First-principles data

With r²SCAN+U, we obtain for Na2CoO3 (Cmc21) a theoretical smallest direct band-gap energy E$_g$,dir of 1.71 eV.
With HSE06, we obtain for LaAgTiO4 (P4/nmm) a theoretical smallest direct band-gap energy E$_g$,dir of 3.30 eV.
Calculations on COTi$_2$ (R$\bar{3}$m) with AM05 yield a theoretical band gap of 0.00 eV.
With r2SCAN, we obtain for B$_2$CdO$_6$Ti (R$\bar{3}$) a ρ of 4.57 g cm⁻³ and a cohesive energy of 6.10 eV/atom.
With PET-OMAD-S (machine-learned potential), we obtain for hexagonal ILi a cell volume per atom of 31.8 Å³/atom. Measurements on ILi (Fm-3m) find a volume of 27.00 Å³/atom (diffraction).
With r²SCAN+rVV10, we obtain for BaO$_2$ (I4/mmm) (on the lattice of SrO2) a lowest optical-branch frequency at the BZ center (negative for an imaginary mode) of 258.0 1/cm.
Calculations on RuIrGeTi (P4mm) with MACE-MPA-0 (machine-learned potential) yield a lowest optical-branch frequency at the BZ center (negative for an imaginary mode) of 89.97 1/cm.
Calculations on Cl$_2$CrK (C2/m) with r²SCAN+rVV10 yield a ρ of 2.57 g cm⁻³, an E$_{compound}$ − E$_{competing}$ phases of 316 meV/atom and a cohesive energy of 3.22 eV/atom.
With PBEsol, we obtain for CdMgTe$_3$Zn (P3m1) a lowest optical-branch frequency at the BZ center (negative for an imaginary mode) of 29.11 1/cm.
Calculations on Na$_2$O$_{13}$Ti$_6$ (C2/m) with HSE06 yield a theoretical smallest direct band-gap energy E$_g$,dir of 4.70 eV, a ρ of 3.53 g cm⁻³ and an E$_{compound}$ − E$_{competing}$ phases of -8 meV/atom. Experiment gives it a band gap of 3.5 eV (powder).
With PBE+D3(BJ), we obtain for a sheet of SSeW (P$\bar{3}$m1) (3 layers) a cleavage energy of 0.59 J/m2.
Calculations on neutral Zn$_\text{In}$ in spinel In$_2$O$_4$Zn (Fd$\bar{3}$m) (28-atom cell) with PBE yield a net magnetic moment of the simulation cell (spin only) of 0.999 μB and a max. atomic spin moment m$_s$ of 0.107 μB.
Calculations on chalcopyrite ZnGeAs2 (I-42d) with PBEsol yield a cell volume per atom of 23.0 Å³/atom. When ZnGeAs2 (I-42d) is measured, the volume is 22.40 Å³/atom (diffraction).
Calculations on BrLuS (Pmmn) with r²SCAN+D4 yield a ρ of 5.63 g cm⁻³ and an E$_{compound}$ − E$_{competing}$ phases of -15 meV/atom. Measurements on it find a density of 5.67 g/cm³ (FeOCl type, X-ray density).
With a learned potential, on a structure that the potential relaxed and DFT didn't, we obtain for Tc3Sn (Pm-3n) a mean atomic volume of the structure optimised with a machine-learned potential and not with DFT of 15.57 Å³/atom, a formation energy from a machine-learning potential on its own relaxed structure without DFT relaxation of 0.194 eV/atom and a MLIP energy above competing phases (MLIP-relaxed structure, no DFT relaxation) of 229 meV/atom.
With r²SCAN+U, we obtain for CrF$_7$Ti (Imma) a ρ of 3.04 g cm⁻³.
With r²SCAN+rVV10, we obtain for Rb$_2$SnTe$_5$ (I4/mcm) a bulk modulus B$_0$ of 20 GPa.
Calculations on wurtzite HgSe (P6$_3$mc) with PBEsol yield a G$_{VRH}$ of 13.99 GPa, a Hill Young's modulus E$_H$ of 38.44 GPa, a single-crystal elastic constant C11 of 71.07 GPa, a single-crystal elastic constant C12 of 45.11 GPa, a single-crystal elastic constant C13 of 36.16 GPa and a single-crystal elastic constant C33 of 81.51 GPa. In experiments on HgSe (F-43m), the shear modulus is 14.8 GPa (isotropic average of measured elastic constants).
With r2SCAN, we obtain for Al$_2$MgSr$_2$ (Immm) a heat of formation of -0.15 eV/atom.
Calculations on CsNaSe (P4/nmm) with r²SCAN+rVV10 yield a ρ of 3.96 g cm⁻³, an E$_{compound}$ − E$_{competing}$ phases of -53 meV/atom and a cohesive energy of 2.88 eV/atom.
Calculations on Li2PtP (P63/mmc) (wavelength: 633, thickness: 10) with r2SCAN yield a smallest principal value of ħω_p of 1.56 eV, a reflectivity at 633 nm of 56 %, a Q$_{LSP}$ (−ε′/ε″) at 633 nm of 0.69, a CIE L* of 75, an a* (redness/greenness) of 5 and a b* color value (+ yellow, − blue) of 6.
Calculations on Au$_2$Sc (I4/mmm) with LDA yield a heat of formation of -0.89 eV/atom. When it is measured, the formation enthalpy is -250.2 kJ/mol (high-temperature direct synthesis calorimetry).
Calculations on BH$_4$PaY$_2$ (R3m) with r2SCAN yield a G of 52.6 GPa and an E of 133 GPa.
With PBE+D3(BJ), we obtain for a sheet of B$_2$Hg$_3$O$_6$ (R$\bar{3}$c) (1 layer) a cleavage energy of 0.37 J/m2.